DFT results

K2FeC4O4 [Fddd], neutral C interstitial, 44-atom cell, from the pure elements by OFR2 (remark: doubtful: it includes the strain energy of another functional's geometry) -> formation enthalpy 2.6 eV
RbLuFeO3 [Cmcm] by r²SCAN+U shifted to the HSE06 gap -> theoretical absorption edge offset above E$_g$ 0.30 eV, lowest photon energy with direct absorption coefficient α$_{dir}$ ≥ 10 μm⁻¹ 3.93 eV, α at 589 nm (direct transitions only) 0.00 per μm, ideal solar cell efficiency for a 0.5 μm thick absorber with direct absorption only 7.0 %
rhombohedral Ca$_2$NiCu [#160] by r²SCAN+rVV10 -> unscreened Drude plasma energy 4.35 eV, lowest principal unscreened plasma frequency 4.26 eV, lowest plasmon energy 8.73 eV, plasmonic figure of merit −ε′/ε″ at 633 nm 0.37, absorptance averaged over the solar spectrum in the opaque limit 39 %, daylight transmittance of a 10 nm film 39 %
rhombohedral Al$_4$BAs$_3$Sb$_2$ [#160] by PET-OMat-S (machine-learned potential) -> average volume per atom 24 Å^3/atom
orthorhombic LiU$_3$O$_8$ [#38] by r²SCAN+U (remark: without LO-TO splitting) -> highest optical phonon frequency at Γ 717 cm-1
cubic BaFeO$_3$ [#221] by r2SCAN -> max. atomic moment 3.29 μ_B, J$_s$ 0.76 T, magnitude of the spin polarisation P at the Fermi energy 98 %, FM stabilisation energy against the most favourable competing order 14 meV per magnetic atom [experiment: saturation moment per atom 0.7 μB (cubic perovskite, powder, in a saturating field, magnetisation)]
orthorhombic iridium disulphide [#62], absolute temperature 600 K by r2SCAN -> a-axis lattice thermal conductivity 6.1 W/(m·K), phonon thermal conductivity along b 21 W/(m·K), phonon thermal conductivity parallel to c 7.1 W/(m·K)
cubic Sc$_3$SiO [#221] by a learned potential, on a structure that the potential relaxed and DFT didn't -> V$_{MLIP}$ (MLIP-relaxed geometry, not DFT-relaxed) 15.74 Å^3/atom, MLIP formation energy (MLIP-relaxed structure, no DFT relaxation) -1.538 eV per atom, ML-potential decomposition energy (negative if stable, structure relaxed by the potential and not by DFT) 204 meV/atom
cubic nickel disilicide [#225], uniaxial strain ∥ [110]: +1% by GFN1-xTB (tight binding) -> lowest ω$_{opt}$(Γ) (< 0 if imaginary) 170.2 cm-1
La3NiPt2Sn3 [P-62m] by r2SCAN -> average volume per atom 23 Å^3/atom
rhombohedral TlErSe$_2$ [#166], conduction electrons by r²SCAN + spin-orbit coupling -> Seebeck coefficient (1e+18 cm⁻³ doping, 900 K) -758 μV K⁻¹, Seebeck coefficient (1e+19 cm⁻³ doping, 900 K) -564 μV K⁻¹, Seebeck coefficient (1e+20 cm⁻³ doping, 900 K) -368 μV K⁻¹, Seebeck coefficient (1e+21 cm⁻³ doping, 900 K) -184 μV K⁻¹
NbIr3 on β-Ga2O3(100) by r²SCAN with HSE06 band edges (remark: this method failed its lab check) -> n-type SBH 0.92 eV, p-type SBH 3.26 eV
orthorhombic MgZnSe$_2$ [#31] by HSE06 -> theoretical E$_g$^dir 3.01 eV, theoretical energy gap including spin-orbit interaction 2.88 eV, theoretical smallest direct gap including spin–orbit coupling (SOC) 2.88 eV
tetragonal BaAg$_2$InTe$_4$ [#121] by r²SCAN+rVV10 -> stiffness matrix element C$_{11}$ 77.0 GPa, stiffness matrix element C$_{12}$ 47.5 GPa, stiffness matrix element C$_{13}$ 21.2 GPa, stiffness matrix element C$_{33}$ 41.1 GPa, stiffness matrix element C$_{44}$ 12.0 GPa, stiffness matrix element C$_{66}$ 18.5 GPa
hexagonal Mg$_2$Cu$_3$Zn [#194] by r2SCAN -> mean Bader charge on magnesium atoms 1.56 e, mean Bader charge on copper atoms -0.87 e, mean Bader charge on zinc atoms -0.50 e
monoclinic ZrTaTe$_4$ [#12] by r²SCAN+rVV10 -> Drude plasma frequency 3.59 eV, rms band velocity at the Fermi level 5.60 ×10⁵ m/s, resistivity–mean free path product (ρλ) 22.2 ×10⁻¹⁶ Ω m², ħω_p,min 1.46 eV, maximum plasma energy ħω_p 4.32 eV, ρ$_{0λ}$ along the best axis 15.3 ×10⁻¹⁶ Ω m²
rhombohedral Na$_3$PtRh$_3$O$_8$ [#166] by r2SCAN -> electron density-of-states effective mass 3.6 m0, conduction band effective density of states N$_c$ at 300 K 1.7e+20 cm⁻³, energy of the next conduction band above the lowest one 0.08 eV, hole effective mass 7.4 m0, hole DOS mass m$_{dh}$ 16 m0, N$_V$ (300 K) 1.7e+21 cm⁻³
trigonal Ti$_5$Cu$_7$ [#164] by SevenNet-l3i5 (machine-learned potential) -> bulk modulus B$_0$ 146 GPa
2H-CuFeO2 [P63/mmc] by r²SCAN+U -> F$_{vib}$(50 K) 61 meV/atom, F$_{vib}$(100 K) 59 meV/atom, F$_{vib}$(200 K) 48 meV/atom, F$_{vib}$(298 K) 29 meV/atom, F$_{vib}$(600 K) -66 meV/atom, F$_{vib}$(1000 K) -247 meV/atom
eta-Ti$_4$Zn$_2$N by r2SCAN -> wavelength at the reflectance minimum 630 nm, reflectivity at the dip 50 %
trigonal RbMgIrCl$_6$ [#149] by HSE06+BSE -> energy of the first bright exciton 3.126 eV
monoclinic RhBi$_2$ [#12] by r²SCAN+rVV10 -> Rh 4d orbital occupancy per atom 8.4, E$_F$-referenced center of mass of the occupied Rh 4d partial DOS -2.56 eV, Bi 6s orbital occupancy per atom 1.8, E$_F$-referenced center of mass of the occupied Bi 6s partial DOS -10.94 eV, Bi 6p orbital occupancy per atom 3.0, E$_F$-referenced center of mass of the occupied Bi 6p partial DOS -3.07 eV
trigonal Ca$_2$YSe$_3$ [#164] by TM -> average volume per atom 25 Å^3/atom
cubic ZrTa$_2$ [#227] by r2SCAN -> N(E$_F$) 1.88 per eV per atom